DFT results

MgPd2In (space group Fm-3m) was studied in HISS, where its lowest optical phonon at the zone centre (negative if imaginary) equals 106.6 cm⁻¹.
Sc3CrHf3N8 (space group R-3m) was studied in HSE06, where its calculated band gap equals 0.00 eV.
MgCo4O8 (space group C2/m) was studied in r²SCAN+U, where its distance to the next valence band of its spin equals 0.01 eV.
Ba3STe2 (space group I4/mmm) was studied in GGA-PBEsol (remark: without LO-TO splitting), where its highest zone-center phonon equals 181 cm⁻¹.
Within r²SCAN+rVV10 with HSE06 band edges, a trigonal CuScS2(11-20)/orthorhombic CsS(101) heterostructure is found to have a valence offset (film less substrate) of 0.696 eV and a conduction offset (film less substrate) of -0.159 eV.
YBi(PO4)2 (space group I-4m2) was studied in r²SCAN, where its largest Pockels coefficient equals 2.74 pm/V, its largest n3r equals 16.9 pm/V and its largest n3r over the permittivity along the field equals 1.02 pm/V.
Within r²SCAN, KCoHfS3 (space group P21/m) is found to have a hole mass (along b) of 1.7 m_e, a hole mass (at 6° from [101]) of 11 m_e and a hole mass (at 2° from [10−1]) of 38 m_e.
Within r²SCAN, Sc2AuZn3 (space group Pmm2) is found to have an interband ε2 (0.5 eV) of 66, an interband ε2 (0.75 eV) of 57, an interband ε2 (1 eV) of 32, an interband ε2 (1.25 eV) of 21, an interband ε2 (1.5 eV) of 16 and an interband ε2 (2 eV) of 13.
C16H14CdN4O2Se2 (space group P21/c) was studied in r²SCAN+rVV10, where its bulk modulus equals 12 GPa.
CaPtGa4 (space group Cmcm) was studied in r²SCAN, where its resistivity times mean free path along worst axis equals 23.0 ×10⁻¹⁶ Ω m².
Hf4ZnC2S (space group P-6m2) was studied in r²SCAN, where its states at Fermi level with spin-orbit coupling equals 0.38 per eV per atom and its cohesive energy with spin-orbit coupling equals 6.51 eV/atom.
Within rSCAN, TaTi3 (space group I4/mmm) is found to have a formation energy of 0.10 eV per atom.
RuSeS (space group P213) was studied in r²SCAN, where its electrons per atom (filled shells, Ru 4d) equals 7.2, its band centre from the valence band top (filled shells, Ru 4d) equals -1.67 eV, its electrons per atom (filled shells, Se 4p) equals 4.1, its band centre from the valence band top (filled shells, Se 4p) equals -3.99 eV, its electrons per atom (filled shells, S 3p) equals 4.2 and its band centre from the valence band top (filled shells, S 3p) equals -4.26 eV.
Holes in wulfenite (PbMoO4) (space group I41/a) was studied in HSE06+SOC, where its Seebeck coefficient at 300 K (doping 1e+18 per cm³) equals 676 μV/K, its Seebeck coefficient at 300 K (doping 1e+19 per cm³) equals 478 μV/K, its Seebeck coefficient at 300 K (doping 1e+20 per cm³) equals 284 μV/K and its Seebeck coefficient at 300 K (doping 1e+21 per cm³) equals 114 μV/K.
LiTeO2Br (space group P21/m) was studied in r²SCAN+rVV10 shifted to the HSE06 gap, where its onset of direct absorption at 1 per μm equals 3.88 eV, its calculated onset above band gap equals 0.36 eV, its onset of direct absorption at 10 per μm equals 3.91 eV, its direct absorption at 589 nm equals 0.00 per μm and its efficiency of an ideal solar cell 0.5 μm thick by direct absorption equals 0.1 %.
SrLaAgTe2Se (space group Cmcm) was studied in r²SCAN+rVV10, where its energy above hull equals 32 meV/atom, its cohesive energy equals 4.44 eV/atom, its density equals 6.09 g/cm³ and its formation energy with spin-orbit coupling equals -1.589 eV/atom.
Within revPBE+D3, Ba4Ga4SnSe12 (space group P-421c) is found to have a formation energy of -1.19 eV per atom.
CaSbAsO6 (space group P-31c) (at 300 K) was studied in r²SCAN, where its median free path (heat carriers) equals 41 nm, its median speed (heat carriers) equals 3.3 km/s and its median lifetime (heat carriers) equals 13 ps.
Within r²SCAN+U, BiCrSbO6 (space group P42nm) (remark: may be too low, without LO-TO splitting) is found to have a highest phonon frequency of 716 cm-1.
Within r²SCAN, V5NiPt4 (space group P4/mmm) is found to have a log moment slope with log volume of 4.85 and a hydrostatic bulk modulus of 211 GPa.
Li2HPS4 (space group P1) was studied in GGA-PBEsol, where its mean electronic relative permittivity equals 4.659 and its long-wavelength refractive index (mean over directions) equals 2.159.
Within r²SCAN, YIrSi (space group Pnma) is found to have a mean phonon frequency (Y) of 160 cm-1, a mean phonon frequency (Ir) of 109 cm-1 and a mean phonon frequency (Si) of 303 cm-1.
Ca4In2N (space group I41/amd) was studied in r²SCAN+SOC (remark: The undoped crystal's own electrons and holes change the coefficient by 10 μV/K or more up to 10²⁰ per cm³ at 300 K, up to 10²¹ at 600 K and up to 10²¹ at 900 K, and the second set's often at heavier doping and lower temperature too. Those values hang on the overlap, and on giving electrons and holes the same relaxation time. r2SCAN can close a real gap. HSE06 gives these bands no gap), where its undoped Seebeck coefficient (300 K) equals 12 μV/K, its undoped Seebeck coefficient (600 K) equals 22 μV/K and its undoped Seebeck coefficient (900 K) equals 30 μV/K.
Within r²SCAN+rVV10, BaI2 (space group P-62m) is found to have a volume of 41.4 Å³ per atom. In the lab, BaI2 (Pnma) shows a volume of 42.18 Å³/atom (diffraction).
PdSnTe4 (space group P2/m) was studied in r²SCAN+rVV10, where its band centre from the Fermi level (filled shells, Te 5s) equals -11.51 eV, its electrons per atom (filled shells, Te 5p) equals 4.1 and its band centre from the Fermi level (filled shells, Te 5p) equals -3.20 eV.
Within r²SCAN+rVV10, against HSE06's band edges, a P_{S} center in LiCd2Zn2AlS6 (space group P1) is found to have a defect's deepest level, from the nearer band edge of 1.19 eV, a defect's acceptor level, above the valence-band top of 1.19 eV, a defect's classical barrier to capture of 1.91 eV and a peak energy of the acceptor's emission of 1.79 eV.
BaZn4 (space group I4/mmm) was studied in r²SCAN, where its field gradient Vzz (Ba) equals -3.62 ×10²¹ V/m², its field gradient's asymmetry (Ba) equals 0.00, its quadrupole coupling size (Ba) equals 20.7 MHz and its highest NQR line (Ba) equals 10.3 MHz.
Ni2PtIn (space group I4/mmm) was studied in r²SCAN, where its permittivity at 633 nm (ε1) equals -8.8 and its permittivity at 633 nm (ε2) equals 18.
Within r²SCAN+rVV10, tetragonal SnO2(100) grown on orthorhombic Ag2SO4(011) is found to have a work of separation of 0.952 J/m², a shortest distance across of 2.18 Å and an interface dipole of 1.76 eV.
InNiSb (space group F-43m) was studied in GGA-PBEsol (remark: without LO-TO splitting), where its highest zone-center phonon equals 163 cm⁻¹.
Within r²SCAN, W2Rh3Ir3 (space group Amm2) is found to have a colour CIELAB (L*) of 83, a colour CIELAB (a*) of -1, a colour CIELAB (b*) of -1 and a colour CIELAB (C*) of 2.
Nd2Te4O11 (space group C2/c) was studied in r²SCAN (remark: 4f levels left out), where its energy above hull equals 0.0 meV/atom, its density equals 6.15 g/cm³ and its formation energy with spin-orbit coupling equals -1.947 eV/atom.